r2SCAN run on cesium nitrate (CsNO3) in Pmmn finished: formation energy = -1.1 eV per atom [expt.: CsNO3 (P31): formation enthalpy = -506.1 kJ/mol (298.15 K, National Bureau of Standards evaluation of thermochemical measurements)]
r2SCAN run on Na2Ca2F7 in P-4m2 finished: formation energy = -3.3 eV per atom
r2SCAN run on VCuZn6 in Amm2 finished: formation energy = 0.0 eV per atom
PBEsol run on Cd2MgSTe2 in I-4m2 finished: formation energy = -0.6 eV per atom
BEEF-vdW, with its ensemble's spread run on monoclinic chlorate of potash in P2_1/m finished: formation energy = -0.7 eV per atom [expt.: formation enthalpy = -397.7 kJ/mol, or -0.8244 eV/atom (298.15 K, National Bureau of Standards evaluation of thermochemical measurements)]
r2SCAN+rVV10 run on C18H22Br4Hg2S2 in P-1 finished: formation energy = -0.1 eV per atom
r2SCAN run on NiP4 in P2_1/c finished: formation energy = -0.2 eV per atom
r2SCAN run on TiIr4Zn3 in I4/mmm finished: formation energy = -0.5 eV per atom
r2SCAN run on V5Pd51In8 in I4mm finished: formation energy = -0.3 eV per atom
r2SCAN+rVV10 run on CuGe7As8Te20 in P1 finished: formation energy = 0.0 eV per atom
HSE06+D3 run on Na2MgSi in F-43m finished: formation energy = -0.1 eV per atom
rev-vdW-DF2 run on HoPt2 in Fd-3m finished: formation energy = -1.1 eV per atom